Simulation summary

When Li<sub>6</sub>BiSb (R-3m, No. 166) is calculated with r2SCAN, the ⟨q<sub>Bader</sub>⟩(Li) is 0.86 e, the ⟨q<sub>Bader</sub>⟩(Bi) is -2.56 e and the ⟨q<sub>Bader</sub>⟩(Sb) is -2.61 e.

We ran r2SCAN on ordered Hf<sub>1.5</sub>Zr<sub>0.5</sub>Pt (P4mm, No. 99) and found that its wavelength of the dip in reflectivity is 480 nm and its reflectance at the dip is 51 %.

When PHSF<sub>2</sub> (P2<sub>1</sub>/c, No. 14) is calculated with r2SCAN+rVV10, the distance between the nearest phosphorus and hydrogen atoms is 1.39 Å, the distance between the nearest phosphorus and fluorine atoms is 1.56 Å and the distance between the nearest phosphorus and sulfur atoms is 1.89 Å.

When SrAg<sub>6</sub>P<sub>2</sub> (P4/mmm, No. 123) is calculated with r2SCAN, the Fermi-level density of states is 0.32 per eV per atom.

We ran r2SCAN+U on LuWO<sub>4</sub> (P2/c, No. 13) and found that its theoretical E<sub>g</sub> (direct) is 1.60 eV and its theoretical band gap with SOC is 1.53 eV.

We ran r2SCAN on NiRuSi<sub>2</sub> (P2<sub>1</sub>, No. 4) and found that its unsigned quadrupole coupling constant (QCC) of Ru is 19.7 MHz and its max. NQR freq. (Ru) is 5.54 MHz.

We ran r2SCAN with HSE06 band edges on Li replacing Be in MgBe<sub>2</sub>S<sub>3</sub> (Cc, No. 9) (site at 0.5 0.24 0.99, multiplicity 4, Wyckoff letter a) (remark: further charges may be stable) and found that its ε(0/-) − E<sub>v</sub> is 0.93 eV and its E<sub>c</sub> − ε(0/-) is 3.19 eV.

When cobalt gallate (CoGa<sub>2</sub>O<sub>4</sub>) (Imma, No. 74) (T = 600 K) is calculated with r2SCAN+U, the frequency at 50% cumulative lattice thermal conductivity for 100 nm grains is 101 1/cm and the frequency at 90% cumulative lattice thermal conductivity for 100 nm grains is 269 1/cm.

When CuNb<sub>2</sub>CS<sub>2</sub> (P3m1, No. 156) is calculated with r2SCAN, the crystallographic density D<sub>x</sub> is 6.13 g cm⁻³, the formation energy ΔE<sub>cp</sub> relative to the most competing phases is 36 meV per atom, the E<sub>coh</sub> is 5.90 eV atom⁻¹ and the N(E<sub>F</sub>) is 0.25 per eV per atom.

When monolayer GaSe supported on CoSi<sub>2</sub>(110) is calculated with r2SCAN+rVV10, the unrelaxed work of adhesion is 0.388 J/m², the vertical distance between the monolayer and the surface is 2.95 Å, the contact work function is 5.02 eV and the vacuum-level shift ΔE<sub>vac</sub> upon sheet adsorption is -0.688 eV.

We ran PBE on elpasolite cesium sodium iron chloride and found that its spin magnetic moment of Fe is 3.87 μ_B. In experiments on it, the ordered moment is 3.4 μB (for Fe, 1.5 K, neutron powder diffraction).

When Zn<sub>4</sub>Si<sub>2</sub>O<sub>7</sub>(OH)<sub>2</sub>·H<sub>2</sub>O (Imm2, No. 44) is calculated with r2SCAN, the square of the largest thickness-shear coupling factor k is 4.8 %, the highest transverse thin-film piezoelectric coefficient e<sub>31</sub>,f is 0.44 C m⁻² and the max. energy harvesting FoM is 3.9 GPa.

When AgMg<sub>2</sub>InTe<sub>4</sub> (I-42m, No. 121) is calculated with r2SCAN + spin-orbit coupling, the n<sub>i</sub> at 900 K is 4.7e+15 cm^-3.

We ran r2SCAN on Ta<sub>2</sub>AuC (R-3m, No. 166) and found that its ⟨q<sub>Bader</sub>⟩(Ta) is 1.57 e, its ⟨q<sub>Bader</sub>⟩(Au) is -1.07 e and its ⟨q<sub>Bader</sub>⟩(C) is -2.07 e.

We ran r2SCAN+rVV10 shifted to the HSE06 gap on Cs<sub>2</sub>Ni<sub>3</sub>S<sub>4</sub> (P6<sub>3</sub>/mmc, No. 194) and found that its theoretical absorption onset energy minus bandgap is 0.41 eV, its threshold energy for direct absorption of 10 per micrometer is 2.97 eV, its optical absorption coefficient for vertical transitions at a wavelength of 589 nm is 0.00 per μm and its maximum theoretical PV efficiency for a 0.5-micrometer-thick absorber (direct absorption only) is 6.1 %.

We ran PET-OMAD-S+D3(BJ) (machine-learned potential) on C<sub>24</sub>H<sub>18</sub>N<sub>6</sub> (P-1, No. 2) (P = 1 GPa) and found that its lowest optical-branch frequency at the BZ center (negative for an imaginary mode) is 60.88 1/cm.